Measurements on BaCN2 (phase not stated) find a formation enthalpy of -266.9 kJ/mol.
Q: What does r²SCAN+rVV10 give for BaCN2 [C2/m]?
A: The formation enthalpy is -0.95 eV/atom.

Q: What does r2SCAN give for LaLuAl2O6 [Pmn2_1]?
A: The r2SCAN high-frequency relative permittivity is 4.09.

Task: estimate the PBE result for FeSeS [Pmn2_1].
Answer: mixing enthalpy with respect to Pnnm FeS2 and Pnnm FeSe2 19.67 meV per atom

Task: estimate the PBE result for B3N2As [I-4m2] (-0.8% biaxial strain in the (001) plane).
Answer: elastic strain energy 1.910 meV per atom and ⟨σ∥⟩ (tension positive) -4.423 GPa

Task: estimate the PET-MAD-S 1.6+D3(BJ) (machine-learned potential) result for TiSiC2 [R3m] (+2% biaxial strain in the (0001) plane) (remark: without LO-TO splitting).
Answer: highest optical phonon frequency at Γ 779 cm⁻¹

Q: What does WC give for rocksalt scandium monoantimonide?
A: The N(E) within ~0.2 eV of EF is 0.183 states/eV per atom and the Fermi velocity averaged over the Fermi surface is 6.858 10⁵ m/s.

Task: estimate the a relaxation time of 10 fs in PBEsol with spin-orbit coupling result for zincblende mercuric selenide [F-43m] (temperature: 300, doping: 20).
Answer: p-type PF_max (300 K, τ = 10 fs) 5.6 μW/(cm K²)

Q: What does VASP (PBEsol) give for InAs with a GaAs content of 47% and beryllium doping of 10^19.3 cm⁻³, for a growth temperature of 500 °C and an anion share of 0.8?
A: The log₁₀ of the hole density in cm⁻³ is 19.30, the acceptor ionisation energy is 0.0173 eV, the log10 concentration at the solubility limit (at./cm³) is 19.87 and the supersaturation (μ − μ_sat) is -0.186 eV.

Task: estimate the r²SCAN+rVV10, from the optical spectrum result for K2Ag2BH4 [R3m].
Answer: plasma frequency of the Drude term 3.11 eV

Task: estimate the PBEsol result for Fe2CoNi [P4mm] (+3% uniaxial strain along [110]).
Answer: calculated E_gap 0.00 eV

Task: estimate the r2SCAN result for Ta2BCl2 [P-3m1].
Answer: crystallographic density Dx 8.25 g/cc, signed distance to the hull of all other phases (positive above) 52 meV per atom, E_coh per atom 6.11 eV/atom and density of states at the Fermi energy 0.18 per eV per atom

Task: estimate the PBEsol result for Fe2Ga [Cmmm] (on the lattice of Fe2Sn).
Answer: net magnetic moment μ 0.00 μB per atom

Task: estimate the WC result for MgZn3O4 [Amm2].
Answer: volume 12.4 Å³ per atom

Q: What does r²SCAN+U give for Rb4Mn3F12 [I4_1/amd]?
A: The crystallographic density Dx is 4.02 g/cc and the signed distance to the hull of all other phases (positive above) is -14 meV per atom.

In the lab, unstrained Li2Se (Fm-3m) shows a volume of 18.05 Å³/atom (diffraction).
Task: estimate the PET-OMAD-S (machine-learned potential) result for antifluorite dilithium selenide (-1.6% uniaxial strain along [001]).
Answer: volume 17.4 Å³ per atom

Task: estimate the r2SCAN result for OsIr [Pmma].
Answer: formation enthalpy 0.03 eV/atom